Calculated properties

Mg2HfRh4Sn in P4/mmm was studied in HSE, where its computed energy band gap equals 0.00 eV.
Within r2SCAN+rVV10, Rb₂TcBr₅F in No. 107 is found to have a computed energy band gap of 1.89 eV.
Within MGGAC, LiAgAl₂Se₄ in No. 82 is found to have a computed energy band gap of 3.34 eV.
As measured, BaZr0.5Sn0.5O3 (alloy, Pm-3m) has a band gap of 4.2 eV (UV-vis diffuse reflectance at room temperature). Ba₂ZrSnO₆ in No. 225 was studied in MS-B86bl, where its computed energy band gap equals 4.22 eV.
Ba₃LaScS₆ in No. 167 was studied in HSE, where its computed energy band gap equals 2.99 eV.
Within HSE, Cr₃B₇O₁₃F in No. 219 is found to have a computed energy band gap of 4.83 eV.
Li₂HgSiSe₃Te in No. 1 (67% unlike-species pairs, P1 ordering) was studied in r2SCANh, where its computed energy band gap equals 2.81 eV.
Within HSE, FrNa₂NbS₄ in No. 121 is found to have a computed energy band gap of 3.09 eV.